DFT results

Formula & Space group & Case & Functional & Remark & Result & experiment \\
\hline
monoclinic Li$_4$FeSbO$_6$ & C2 & - & r²SCAN & - & volume 9.3 Å³ per atom & - \\
matlockite-type CaFCl & - & +3% biaxial strain in the (001) plane & WC & doubtful & hole mass (harmonic mean over directions) 1.577 m_e & - \\
ScGaN2 & P3m1 & -3% biaxial strain in the (0001) plane & GGA-PBEsol & - & strain normal to the (0001) plane 3.295 % & - \\
tetragonal Ag$_5$Cl$_7$ & I4/mmm & - & HSE & - & magnetic moment 0.00 μB per atom & - \\
tetragonal CaMn$_4$Sn$_2$ & P4$_2$/mnm & - & r²SCAN & - & density 5.69 g/cm³; energy above competing phases 30 meV/atom; cohesive energy 3.31 eV/atom; states at Fermi level 0.18 per eV per atom & - \\
hexagonal YCr$_6$Ge$_6$ & P6/mmm & - & GGA-PBE & - & formation energy -0.19 eV per atom & - \\
monoclinic TlMnO(OH)$_3$ & C2 & - & r2SCAN+U+rVV10 & - & magnetic moment 0.00 μB per atom & - \\
tetragonal TaNbW$_2$ & P4/mmm & - & MACE-MPA-0 (machine-learned potential) & - & shear modulus (Hill average) 91.35 GPa; Young's modulus (Hill average) 247.5 GPa; elastic constant C11 397.7 GPa; elastic constant C12 263.4 GPa; elastic constant C13 192.7 GPa; elastic constant C33 461.5 GPa & - \\
orthorhombic URhSi & Pnma & no spin & r²SCAN & - & density 12.33 g/cm³; cohesive energy 5.92 eV/atom; states at Fermi level 1.208 per eV per atom & - \\
rock-salt PbSe & Fm-3m & -0.5% biaxial strain in the (111) plane & GGA-PBEsol & - & lattice constant a 6.085 Å; density 8.436 g/cm³; mean distance to the nearest neighbour 3.043 Å; shortest distance from Pb to its first shell of neighbours 3.043 Å; longest distance from Pb to its first shell of neighbours 3.043 Å; strain normal to the (111) plane 0.555 % & unstrained PbSe (NaCl type, Fm-3m): a = 6.15 Å; unstrained PbSe (cubic, Fm-3m): density 8.15 g/cm³ \\
cubic K$_4$SrU$_3$O$_{12}$ & Im-3m & - & r2SCAN+rVV10 & - & lowest optical vibration -65 cm⁻¹; highest vibration at Γ, with the longitudinal shift 796 cm⁻¹ & - \\
Ir2SbS3 & P21 & - & r2SCAN+rVV10 & the magnetic order is undecided & largest atomic moment 0.11 μB; magnetisation 0.05 T; size of the spin polarisation at Fermi level 34 %; lead of parallel spins over the best other order 3 meV per magnetic atom & - \\
monoclinic CsCu$_3$Te$_2$ & C2/m & - & r2SCAN+rVV10 & - & formation energy -0.41 eV per atom & - \\
cubic calcium difluoride (CaF$_2$) & Fm-3m & +1% biaxial strain in the (111) plane & GLLB-SC & - & electron effective mass 0.62 electron masses & - \\
orthorhombic bismuth selenide iodide (BiSeI) & Pnma & - & r2SCAN+D3(BJ) & - & electron effective mass 0.31 electron masses & - \\
monoclinic Bi$_3$SbTe$_6$ & Cm & 2D form, 2 layers & PBEsol+D3 & - & surface ionization energy 4.94 eV & - \\
BaCaPt & Pnma & - & GGA-PBEsol & - & density 7.03 g/cm³; states at Fermi level 0.32 per eV per atom & - \\
orthorhombic K$_2$Pd$_3$Se$_4$ & Fddd & - & r²SCAN & - & density 5.09 g/cm³; energy above competing phases -46 meV/atom; cohesive energy 3.49 eV/atom & - \\
Fe2P-type Pt2Ge & P-62m & no spin & GGA-PBE & - & density 16.16 g/cm³; cohesive energy 5.28 eV/atom; states at Fermi level 0.21 per eV per atom & - \\
trigonal BaPb$_2$Cl$_6$ & P31c & - & r2SCAN+rVV10 & - & volume 26.5 Å³ per atom & - \\
trigonal CoCr$_2$N$_3$ & P3m1 & - & r²SCAN & - & magnetic moment 0.00 μB per atom & - \\
hexagonal close-packed rhenium & - & - & GGA-PBEsol & without LO-TO splitting & highest zone-center phonon 117 cm⁻¹ & - \\
hexagonal HfZr$_3$N$_4$ & P-6m2 & - & GGA-PBEsol & - & lowest optical phonon at the zone centre (negative if imaginary) 107.7 cm⁻¹; resistivity from phonons at 300 K (in the basal plane) 27.52 μΩ cm; resistivity from phonons at 300 K (along c) 7.379 μΩ cm; electron-phonon coupling constant λ 0.354; electrons' mean free path at 300 K 9.400 nm & - \\
tetragonal anhydrous lithium hydroxide (LiOH) & P4$_1$22 & - & optB86b-vdW & - & density 1.70 g/cm³; energy above competing phases -64 meV/atom & LiOH (P4/nmm): density 1.45 g/cm³ (298 K) \\
trigonal Al$_3$AsSb$_2$ & P3m1 & +1.5% uniaxial strain along [0001] & WC & - & hole mass (harmonic mean over directions) 0.177 m_e & - \\
cooperite (platinum monosulfide) & - & temperature: 300 & r²SCAN & - & lattice thermal conductivity in its best direction at 300 K by the Boltzmann equation in r2SCAN 75.86 W/(m K); mean lattice thermal conductivity with one isotope of each element at 300 K by the Boltzmann equation in r2SCAN 78.82 W/(m K); share of the heat-carrying phonons' scattering that is by four-phonon collisions at 300 K by the Boltzmann equation in r2SCAN 9 %; free path beyond which half of the heat is carried at 300 K by the Boltzmann equation in r2SCAN 186.1 nm & - \\
Hf2Pb & I4/mmm & - & r2SCAN+rVV10 & - & theoretical band gap 0.00 eV & - \\
K3LiGe4 & Pnma & - & GGA-PBEsol & - & theoretical smallest direct gap 1.128 eV & - \\
orthorhombic Sr$_2$MgBi$_2$ & Cmc2$_1$ & - & HSE & - & theoretical least direct gap 1.01 eV & - \\
hcp hafnium metal & - & +4.5% shear strain between [0001] and [11-20] & vdW-DF-cx & - & density of states within about 0.2 eV of the Fermi level 0.810 states/eV per atom; mean Fermi velocity 3.638 10⁵ m/s; Drude plasma energy (mean over directions) 4.200 eV; resistivity times mean free path, ρλ (mean over directions) 13.50 10⁻¹⁶ Ω m²; energy relative to the unstrained cell 6.932 meV/atom; shear stress 2.270 GPa & - \\
WC-type niobium mononitride & P-6m2 & - & GGA-PBEsol & - & volume 10.6 Å³ per atom & volume 10.44 Å³/atom (diffraction) \\
hexagonal antimony(V) chloride (SbCl$_5$) & P6$_3$/mmc & - & r2SCAN+rVV10 & - & formation energy -0.88 eV per atom & - \\